First-principles data

## MgMnAu2 (Fm-3m)
DFT-r2SCAN results
remark: without LO-TO splitting
highest phonon wavenumber at q = 0 (without LO–TO splitting): 247 cm^-1

## AlPSe4 (C2/c)
r²SCAN+rVV10 results
remark: without LO-TO splitting
highest phonon wavenumber at q = 0 (without LO–TO splitting): 480 cm^-1

## In₂S₄Te (No. 12), (001)-plane biaxial strain: -2.25%
r²SCAN+D3(BJ) results
remark: without LO-TO splitting
highest phonon wavenumber at q = 0 (without LO–TO splitting): 358 cm^-1

## Cl₂PtS₂ (No. 12), ε = +2.4% along [010], all other strain components zero
rVV10 results
remark: without LO-TO splitting
highest phonon wavenumber at q = 0 (without LO–TO splitting): 410 cm^-1

## ordered Sn₀.₅Ge₀.₅Te (No. 160)
r²SCAN+rVV10 results
remark: without LO-TO splitting
highest phonon wavenumber at q = 0 (without LO–TO splitting): 185 cm^-1

## zinc blende Ge₀.₅Si₀.₅ (No. 216)
DFT-r2SCAN results
remark: without LO-TO splitting
highest phonon wavenumber at q = 0 (without LO–TO splitting): 416 cm^-1
lab value: Ge0.5Si0.5 (diamond-type random alloy, Fd-3m): highest zone-centre phonon 490 cm⁻¹ (film, 300 K, Raman scattering)

## Au₄CrMg₃ (No. 139)
SevenNet-l3i5 (machine-learned potential) results
remark: not the ground state; doubtful: it relaxed to a cell whose proportions differ from the given one's by over 8%; without LO-TO splitting
highest phonon wavenumber at q = 0 (without LO–TO splitting): 244 cm^-1

## YZrP2 (R-3m)
PET-MAD-S 1.6 (machine-learned potential) results
remark: without LO-TO splitting
highest phonon wavenumber at q = 0 (without LO–TO splitting): 314 cm^-1

## caesium dichlorobromide (No. 166)
vdW-DF-cx results
remark: without LO-TO splitting
highest phonon wavenumber at q = 0 (without LO–TO splitting): 261 cm^-1

## K3Cu3As2 (R-3m)
DFT-r2SCAN results
remark: without LO-TO splitting
highest phonon wavenumber at q = 0 (without LO–TO splitting): 292 cm^-1

## MgScRhSn (F-43m)
HISS results
remark: without LO-TO splitting
highest phonon wavenumber at q = 0 (without LO–TO splitting): 256 cm^-1

## ordered Ba₀.₅Sr₀.₅CuP (No. 164)
PET-OMAD-S (machine-learned potential) results
remark: without LO-TO splitting
highest phonon wavenumber at q = 0 (without LO–TO splitting): 254 cm^-1

## La₂OS₂ (No. 14)
DFT-r2SCAN results
remark: without LO-TO splitting
highest phonon wavenumber at q = 0 (without LO–TO splitting): 440 cm^-1

## Hf₂S₅SeTi (No. 8), ε = +4.5% along [100], all other strain components zero
rVV10 results
remark: without LO-TO splitting
highest phonon wavenumber at q = 0 (without LO–TO splitting): 321 cm^-1

## CoGeMn₂ (No. 216), ε_biax = -3% in the (001) plane, all other strains zero
DFT-r2SCAN results
remark: doubtful: the run may have ended in a false, metastable or unconverged electronic or spin state; without LO-TO splitting
highest phonon wavenumber at q = 0 (without LO–TO splitting): 301 cm^-1

## Ti4MoCu3 (P4/mmm)
EAM (force field) results
remark: without LO-TO splitting
highest phonon wavenumber at q = 0 (without LO–TO splitting): 251 cm^-1